DFT results

Measurements on Ni2SiO4 (Pnma) find an ordered moment of 2.03 μB (for Ni, 2 K, neutron powder diffraction).
Q: What does optB86b-vdW give for nickel orthosilicate spinel?
A: The site-resolved spin magnetic moment of Ni is 1.54 μB.